Computed values

## InMgBi (space group P4/nmm)
GGA-PBEsol results
remark: without LO-TO splitting
top optical phonon: 206 cm⁻¹

## Ba2MgWSe6 (space group Fm-3m, no. 225)
GGA-PBEsol results
volume: 25.9 Å³ per atom

## Cs5AuSn4 (space group P-4m2, no. 115)
r²SCAN results
volume: 54.1 Å³ per atom

## RbPb2Br5 (space group Cmmm, no. 65)
HSEsol results
net moment: 0.00 μB per atom

## antifluorite Rb2Se, at 2 GPa
r²SCAN results
mean electron mass: 0.33 electron masses

## Ta2O5(010) slab (space group Cmmm, no. 65), slab thickness = 6.6 Å
HSE06@PBE results
surface electron affinity: 3.11 eV
experiment: Ta2O5 (phase not stated): surface electron affinity = 3.3 eV

## NbBeSi (space group Pnma, no. 62)
r²SCAN results
shear modulus: 122 GPa
Young's modulus: 299 GPa

## fluorite-type LaH2 (space group Fm-3m, no. 225)
PET-OMAD-S (machine-learned potential) results
volume: 14.6 Å³ per atom
experiment: volume = 15.00 Å³/atom (diffraction)

## Hg3Au2S4 (space group Pban, no. 50)
r²SCAN results
net moment: 0.00 μB per atom

## LaAuGe (space group P63mc), +1.6% uniaxial strain along [0001], other dimensions held
r²SCAN results
calculated band gap: 0.00 eV

## MoSTe (space group R3m), sheet, 1 layer
PBE+D3(BJ) results
cleavage energy: 0.70 J/m²

## Tl3Be2Br11 (space group P321, no. 150)
a fit to the RPA's screening (on r2SCAN's bands) results
inverse range of the screening: 1.17 Å⁻¹